DFT results

crystal & space group & case & method & remark & result & experimental value \\
\hline
monoclinic La2N2S & C2/c & holes & r2SCAN + SOC & The undoped crystal's own electrons and holes change the coefficient by 10 μV/K or more up to 10¹⁹ per cm³ at 900 K, and the second set's often at heavier doping and lower temperature too. Those values hang on the gap, and on giving electrons and holes the same relaxation time. r2SCAN usually makes a gap too narrow. HSE06 gives these bands a gap of 1.26 eV & absolute Seebeck coefficient S(T = 900 K) at doping level N = 1e+18 cm⁻³ 162 uV/K; absolute Seebeck coefficient S(T = 900 K) at doping level N = 1e+19 cm⁻³ 493 uV/K; absolute Seebeck coefficient S(T = 900 K) at doping level N = 1e+20 cm⁻³ 349 uV/K; absolute Seebeck coefficient S(T = 900 K) at doping level N = 1e+21 cm⁻³ 158 uV/K & - \\
orthorhombic VW3Mo2 & Cmmm & - & r2SCAN meta-GGA & - & Drude plasma frequency 6.50 eV; vF,rms 7.52 ×10⁵ m/s; figure of merit ρ0λ 9.33 ×10⁻¹⁶ Ω m²; smallest principal plasma frequency 6.40 eV; largest principal plasma frequency 6.59 eV; ρ0λ along the best axis 8.96 ×10⁻¹⁶ Ω m² & - \\
tetragonal neptunium & P4/nmm & +1.2% biaxial strain in the (001) plane & SevenNet-l3i5 (machine-learned potential) & - & energy difference ΔE with respect to the unstrained lattice 3.560 meV atom⁻¹; average in-plane stress (tensile positive) 2.769 GPa & - \\
trigonal SrRu2O6 & P-31m & -1.6% biaxial strain in the (10-10) plane & r2SCAN meta-GGA & - & c-axis length 5.026 Å; ρ 5.332 g/cc; average nearest-neighbor distance 1.985 Å; distance from oxygen to the closest atom in its first coordination shell 1.918 Å; longest O bond length in the first coordination shell 1.932 Å; εzz (z normal to the (10-10) plane) 1.479 % & unstrained SrRu2O6 (P-31m): a = 5.207, c = 5.222 Å (7.5 K, neutron powder diffraction) \\
P-62m TaN(10-11) on Pnma BaCO3(101) & - & - & r2SCAN+rVV10 with HSE06 band edges & this method failed a lab check: a barrier's change between two metals on one substrate & n-type barrier height 1.54 eV; p-type barrier height 4.73 eV & - \\
monoclinic Ta2WCN2 & Pm & on the lattice of Ta2NbCN2 & r2SCAN meta-GGA & - & EPC constant λ 0.162; electron mean free path λ (300 K) 19.45 nm & - \\
monoclinic AgMgSn2Se4 & P2/m & - & r2SCAN meta-GGA & - & distance between the nearest magnesium and selenium atoms 2.75 Å; distance between the nearest silver and selenium atoms 2.85 Å; distance between the nearest tin and selenium atoms 2.88 Å & - \\
BaAu2AgZn2 & P-3m1 & - & HSE06 hybrid DFT & doubtful: it includes the strain energy of another functional's geometry & formation energy per atom -0.4 eV atom⁻¹ & - \\
tetragonal NpPu4O10 & I4/m & - & r2SCAN+U & - & V/N 13 Å³ per atom & - \\
tetragonal Ca2Pt7GaSi3 & I-4m2 & - & r2SCAN meta-GGA & - & Si 3p orbital occupancy per atom 3.0; centroid of the occupied Si 3p PDOS (EF = 0) -4.12 eV & - \\
orthorhombic ZrPd4Sb & Cmmm & - & r2SCAN meta-GGA & - & bulk resistivity times mean free path along the axis where the product is largest 20.0 ×10⁻¹⁶ Ω m² & - \\
hexagonal tellurium & P6_3mc & - & r2SCAN+rVV10 shifted to the HSE06 gap & - & refractive index perpendicular to the c axis at 589 nm 3.89; c-axis refractive index at 589 nm 4.86 & Te (P3121): refractive index = 4.8 (in the basal plane, 300 K), refractive index = 6.25 (single crystal, along c, 4 to 8 um, approximate) \\
rhombohedral K2Mn3Br8 & R-3m & - & r2SCAN+U+rVV10, Reuss's bound at 300 K & - & bulk modulus at 300 K (Reuss average, r2SCAN+U) 19.4 GPa & - \\
orthorhombic diantimony triselenide & Pnma & - & HSE06+D3 & - & longest Sb bond length in the first coordination shell 2.972 Å & - \\
wurtzite aluminium nitride & - & zirconium–zirconium complex (ZrAl–ZrAl) & HSE06 hybrid DFT & shallow levels aren't counted & highest stable q 2 e; most negative stable charge state -2 e & - \\
hexagonal SmNiIn & P-62m & - & r2SCAN meta-GGA & - & distance between the nearest nickel and indium atoms 2.68 Å; distance between the nearest samarium and nickel atoms 2.97 Å & - \\
orthorhombic MgAu2In & Pmmn & - & r2SCAN meta-GGA & - & Fermi-level DOS including spin-orbit effects 0.27 per eV per atom & - \\
WPt2 & Cmcm & - & r2SCAN meta-GGA & - & unscreened free-carrier plasma energy ħω_p 4.02 eV; unscreened plasma energy (minimum over polarisation directions) 2.51 eV; αs (opaque sample) 42 %; fraction of daylight transmitted by a 10-nm-thick film 12 %; hyperbolic bandwidth 0.00 eV; ⟨ε2^inter⟩ (800–2500 nm) 30 & - \\
monoclinic Fe2Cl3F & C2/m & - & r2SCAN+U+rVV10 & - & largest magnetic moment from the spin density integrated over an atomic sphere 3.49 Bohr magnetons & - \\
SbTe & P-3m1 & electrons & r2SCAN + SOC & The undoped crystal's own electrons and holes change the coefficient by 10 μV/K or more up to 10¹⁹ per cm³ at 300 K, up to 10²⁰ at 600 K and up to 10²⁰ at 900 K, and the second set's often at heavier doping and lower temperature too. Those values, of which some even have their sign reversed, hang on the overlap, and on giving electrons and holes the same relaxation time. r2SCAN can close a real gap. HSE06 gives these bands no gap & absolute Seebeck coefficient S(T = 600 K) at doping level N = 1e+18 cm⁻³ 63 uV/K; absolute Seebeck coefficient S(T = 600 K) at doping level N = 1e+21 cm⁻³ -71 uV/K & - \\
monoclinic lithium copper pyrophosphate & C2/c & - & r2SCAN meta-GGA & - & square root of the a-axis mean-square displacement of P at 298 K 0.075 Å; u_rms(P) along b at 298 K 0.084 Å; rms displacement of P along c at 298 K 0.090 Å; square root of the a-axis mean-square displacement of O at 298 K 0.090 Å; u_rms(O) along b at 298 K 0.118 Å; rms displacement of O along c at 298 K 0.122 Å & - \\
tetragonal ordered Rh2As0.5P0.5 & P4/mmm & - & r2SCAN meta-GGA & - & distance between the nearest rhodium and phosphorus atoms 2.40 Å; distance between the nearest rhodium and arsenic atoms 2.45 Å & - \\
rhombohedral silver tantalate & R-3c & - & r2SCAN+rVV10 & - & V/N 12 Å³ per atom & AgTaO3 (R3c): volume = 12.10 Å³/atom (diffraction) \\
cubic Ti2FeCo & Fm-3m & - & r2SCAN meta-GGA & - & B0 150 GPa & - \\
Fm-3m NiSi2(111) on Pnma NiSi(011) & - & - & r2SCAN+rVV10 & - & W_sep 2.47 J/m^2; d_min (film–substrate) 2.30 Å; work function of NiSi2 minus that of NiSi -0.121 eV & - \\
C2/c SnNb2O6(100) on R-3m Sr3V2O8(0001) & - & - & r2SCAN+rVV10 & - & W_sep 0.94 J/m^2; d_min (film–substrate) 2.08 Å; interface dipole 1.80 eV & - \\
Li3RuO4 & P2/c & - & r2SCAN meta-GGA & - & Li RMS displacement per axis at 0 K 0.089 Å; Ru RMS displacement per axis at 0 K 0.031 Å; O RMS displacement per axis at 0 K 0.055 Å & - \\
(110) orthorhombic BaAg2Au3 surface & Cmcm & - & RPBE & - & RPBE adsorption energy of H 0.001 eV; CO adsorption energy (RPBE) -0.20 eV; RPBE adsorption energy of H relative to that of CO 0.20 eV & - \\
Zr6VZn5 & Cmmm & - & r2SCAN meta-GGA & - & bulk resistivity times mean free path along the axis where the product is largest 43.2 ×10⁻¹⁶ Ω m² & - \\
tetragonal CaSnS2 & P4/mmm & +1.5% biaxial strain in the (001) plane & B3LYP & - & energy difference ΔE with respect to the unstrained lattice 3.925 meV atom⁻¹; average in-plane stress (tensile positive) 1.781 GPa & - \\
tetragonal Rb2SiH5F & I4mm & neutral hydrogen vacancy (VH) (site 1 of 2), 36-atom cell & DFT (PBEsol) & - & total magnetic moment per cell 0.999 Bohr magnetons; largest on-site spin moment 0.125 Bohr magnetons & - \\
trigonal Tl3Sc(BO3)2 & P-3m1 & - & r2SCAN meta-GGA & - & distance between the nearest boron and oxygen atoms 1.38 Å; distance between the nearest scandium and oxygen atoms 2.10 Å; distance between the nearest thallium and oxygen atoms 2.79 Å & - \\